DFT results

- Ga₃AlN₂P₂ [#8]: DFT (LDA) atomic volume 14.9 Å^3/atom
- TlScTe2 [R-3m]: r²SCAN+rVV10 atomic volume 31.1 Å^3/atom
- LiIrBi2O6 [R3]: TM atomic volume 12.3 Å^3/atom
- GaAlAs2 [Pmc21]: SevenNet-l3i5 (machine-learned potential) atomic volume 23.7 Å^3/atom
- Zr2Zn3Al3 [Pmmm]: DFT (r2SCAN) atomic volume 16.6 Å^3/atom
- La₄SnBiTe₂ [#10]: r²SCAN+rVV10 atomic volume 35.1 Å^3/atom
- ZrTe [P-6m2]: r²SCAN-L atomic volume 24.3 Å^3/atom [lab value: volume = 23.63 Å³/atom (diffraction)]
- Zr₄Ru [#87]: DFT (r2SCAN) atomic volume 20.7 Å^3/atom